First-principles data

crystal & symmetry & system & theory & remark & result & measured \\
\hline
P$_{6}$Pu$_{5}$Y & C2/m, no. 12 & - & r2SCAN & - & plasma frequency 1.29 eV; rms Fermi velocity 1.40 ×10⁵ m/s; resistivity times mean free path 69.4 ×10⁻¹⁶ Ω m²; lowest plasma frequency 1.22 eV; highest plasma frequency 1.39 eV; resistivity times mean free path along best axis 50.9 ×10⁻¹⁶ Ω m² & - \\
B$_{3}$Se$_{10}$Tl$_{3}$ & P-1, no. 2 & - & r2SCAN & - & mean electron effective mass 1.00 m_e & - \\
hexagonal C9H14AgN5S3 & P63/m, No. 176 & - & r²SCAN+rVV10 shifted to the HSE06 gap & - & refractive index at 589 nm (across c) 2.01; refractive index at 589 nm (along c) 1.77 & - \\
O$_{5}$SrV$_{2}$ & C2/c, no. 15 & - & r²SCAN+U & - & shear modulus 38 GPa; Young's modulus 101 GPa & - \\
CdSb-type SbZn & - & - & r²SCAN+rVV10 & - & quadrupole coupling size (Sb) 365 MHz; highest NQR line (Sb) 103 MHz & - \\
P43212 SiO2(001) on F-43m BN(110) & - & - & r²SCAN+rVV10 & - & work of separation 2.38 J/m²; shortest distance across 1.41 Å; interface dipole 2.23 eV & - \\
Al$_{5}$C$_{3}$N & P6$_{3}$mc, no. 186 & - & r2SCAN & - & lattice constant a 3.289 Å; lattice constant c 21.68 Å; density 3.023 g/cm³; mean distance to the nearest neighbour 1.922 Å & a = 3.287, c = 21.59 Å (hexagonal), density = 3.039 g/cm³ (X-ray density, X-ray diffraction) \\
L21 AlNbNi$_{2}$ & - & - & r2SCAN & - & rms displacement along one axis at 298 K (Ni) 0.125 Å; rms displacement along one axis at 298 K (Nb) 0.075 Å; rms displacement along one axis at 298 K (Al) 0.079 Å & - \\
B$_{3}$Cr$_{2}$ & Cmcm, no. 63 & - & r2SCAN & - & plasma frequency 2.29 eV; rms Fermi velocity 1.91 ×10⁵ m/s; resistivity times mean free path 19.3 ×10⁻¹⁶ Ω m²; lowest plasma frequency 1.85 eV; highest plasma frequency 2.89 eV; resistivity times mean free path along best axis 13.0 ×10⁻¹⁶ Ω m² & - \\
ordered In$_{0.5}$Ga$_{0.5}$P & R3m, no. 160 & 38% unlike-species pairs, R3m ordering & HSE06 & doubtful: it includes the strain energy of another functional's geometry & energy relative to the R3m order with 25% unlike pairs 0.484 meV/atom & - \\
ScNb2Al4 & I4/mmm & on the lattice of ScW2Al4 & WC & - & density of states within about 0.2 eV of the Fermi level 0.479 states/eV per atom & - \\
Ga$_{2}$MgSrZn & I-4m2, no. 119 & - & HISS & without LO-TO splitting & highest zone-center phonon frequency 241 cm-1 & - \\
C10H14B2Cl4N2O4Pd & P-1 & - & r²SCAN+rVV10 & - & volume 11.0 Å³/atom & volume = 11.42 Å³/atom (100 K, diffraction) \\
Ag$_{3}$Au$_{4}$Sn & I4/mmm, no. 139 & - & r2SCAN & - & unscreened plasma energy of free electrons 6.98 eV; least unscreened plasma energy over polarisations 5.96 eV; plasmonic quality −ε1/ε2 at 633 nm 1.3; sunlight absorbed by an opaque piece 22 %; daylight through a 10 nm film 32 %; width of hyperbolic range 0.00 eV & - \\
(011)-oriented B$_{12}$F$_{12}$K$_{2}$ surface & C2/c, no. 15 & terminated by F (out of B$_{2}$F), with a half layer of F, F (out of 3 F), B, B, BF, F, 2 F (out of 3 F), a half layer of F, 2 B (out of B$_{2}$F) and BF beneath & r2SCAN & - & surface energy 0.15 J/m2 & - \\
Ba$_{3}$O$_{9}$Tl$_{2}$U & P-3m1, no. 164 & - & r²SCAN shifted to the HSE06 gap & - & refractive index at 589 nm (across c) 2.32; refractive index at 589 nm (along c) 2.26 & - \\